DFT results

Formula, Symmetry, Functional, Remark, Formation energy [eV/atom], experimental value
Sr₄AuCu₃, Pmm2, BEEF-vdW, -, -0.31, -
Zr₄AgZn, P4/mmm, DFT-LDA, doubtful: it includes the strain energy of another functional's geometry, -0.13, -
Cd₂NpMoO₈, Cmmm, r2SCAN+U, -, -2.05, -
CaMg₅Sn₆, Immm, r2SCAN meta-GGA, -, -0.18, -
Cs₂Li₂RhO₄, Immm, r2SCAN meta-GGA, -, -1.44, -
Ta₂NbPt₃, Pmma, r2SCAN meta-GGA, -, -0.70, -
TlHoTe₂, R-3m, r2SCAN+rVV10, -, -1.23, -
TiZr₃S₄Se₄, P3m1, r2SCAN+D3(BJ), -, -1.46, -
melilite-type dicalcium magnesium disilicate, -, r2SCANh, -, -3.24, "formation enthalpy = -3877.2 kJ/mol (akermanite, 298 K)"
KLu(CO₃)₂, C2/c, r2SCAN meta-GGA, -, -2.29, -
zinc-blende aluminum arsenide, F-43m, DFT (PBEsol), -, -0.44, "formation enthalpy = -116.3 kJ/mol (cubic, 298 K)"
CaCu₂P₄, Fddd, r2SCAN meta-GGA, -, -0.49, -
RbCuHfTeS₂, Cmcm, r2SCAN+rVV10, -, -1.25, -
Li₄Mn(BO₃)₂, Pnnm, r2SCAN+U, -, -2.45, -
SmSnF7, P21/c, r2SCAN meta-GGA, -, -3.51, -
Sr₂MgPt₄Zn₃, P-4m2, r2SCAN meta-GGA, -, -0.78, -
La2Y2PSbBi2, P2/m, r2SCAN meta-GGA, -, -1.38, -
scandium phosphide (ScP), P6₃/mmc, r2SCAN meta-GGA, -, -1.64, "ScP (Fm-3m): formation enthalpy = -343 kJ/mol (298 K, Knudsen effusion at 1767-2209 K)"
AuCu₄In, P3m1, AM05, -, 0.17, -
TlBa₂PaO₆, C2/m, r2SCAN meta-GGA, -, -2.87, -
RuWO4, P2/c, r2SCAN+rVV10, -, -1.74, -
Ba₂Zn₂AsSbF₂, P4mm, DFT (PBEsol), -, -1.86, -
Cr₈PaSn₈As₇O₄₈, C2, r2SCAN+U, -, -1.96, -
La₃TbO₆, R-3, r2SCAN meta-GGA, -, -3.72, -